Computed values

At the DFT (PBEsol) level, In$_{2}$Al$_{2}$S$_{3}$Se [Pm, #6] shows a mean electronic dielectric constant ε$_{∞}$ of 9.490 and a long-wavelength refractive index n$_{∞}$ averaged over polarisation directions of 3.081.

At the SevenNet-l3i5 (machine-learned potential) level, hcp Mg (+1% equibiaxial strain in (0001)) shows a lowest q = 0 optical phonon frequency ν$_{opt}$ (minus sign if imaginary) of 113.0 1/cm.

According to DFT (PBE), MgPSe3 [R-3] has a formation energy per atom of -0.62 eV per atom.

When AlP (F-43m) is measured, the thermal conductivity is 0.9 W/(cm K), or 90 W/(m K) (zincblende). According to PET-OMAD-S (machine-learned potential), zinc-blende AlP [F-43m] has an average lattice thermal conductivity at 300 K of 85.97 W/(m·K) and a mean κ$_{lat}$ of the monoisotopic crystal at T = 300 K of 85.97 W/(m·K).

At the r2SCAN meta-GGA level, NaBaCoH$_{6}$ [P4/nmm, #129] shows an atomic volume of 12.0 Å³/atom.

Experimentally, CaIn2S4 (spinel, Fd-3m) has a density of 4.198 g/cm³ (X-ray density). According to r2SCAN meta-GGA, CaIn$_{2}$S$_{4}$ [R-3m, #166] has a mass density of 3.60 g/cc, an energy relative to the most stable decomposition products of 36 meV/atom and a cohesive energy of 3.89 eV per atom.

At the r2SCAN+rVV10, from the Fermi surface level, MoTeSe$_{2}$ [P-6m2, #187] shows an average plasma frequency ω$_{p}$ of 5.18 eV.

At the DFT (PBEsol) level, breithauptite (NiSb) [P63/mmc] shows an electron-phonon resistivity at 300 K of 8.9 uOhm cm.

At the r2SCAN meta-GGA level, NaAu(SO$_{4}$)$_{2}$ [P2$_{1}$/c, #14] (remark: without LO-TO splitting) shows a highest Γ-point phonon frequency of 1364 1/cm.

At the r2SCAN meta-GGA level, NaCl-type RbI shows a net spin moment of 0.00 μB per atom.

At the HSE06 hybrid DFT level, Tl2HgSb2Te5 [P3m1] shows a calculated band gap E$_{g}$ of 0.57 eV.

Experimentally, unstrained InTe (cubic rocksalt, Fm-3m) has an electron–phonon coupling constant of 0.63 (by McMillan's formula, specific heat with McMillan formula). At the DFT (PBEsol) level, rock-salt InTe ((111)-plane biaxial strain: -3%, cell clamped out of plane) shows a basal-plane resistivity due to electron-phonon scattering at 300 K of 13.31 uOhm cm, a phonon-limited electrical resistivity ρ$_{c}$ at 300 K of 12.46 uOhm cm, an electron-phonon coupling parameter of 0.520 and a 300 K electron mean free path of 8.806 nm.

At the r2SCAN meta-GGA level, YZnSn [P63/mmc] shows a net spin moment of 0.00 μB per atom.

According to DFT (PBEsol), TiC [Fm-3m, #225] (at the lattice parameters of ZrC) has an elastic-constant Debye temperature T$_{D}$ of 633.7 K.

At the r2SCAN+rVV10 level, cubic perovskite CsAuCl$_{3}$ shows a net spin moment of 0.00 μB per atom.

According to DFT (PBEsol), ScGa$_{2}$AlO$_{6}$ [R3, #146] has a static relative permittivity of 15.8.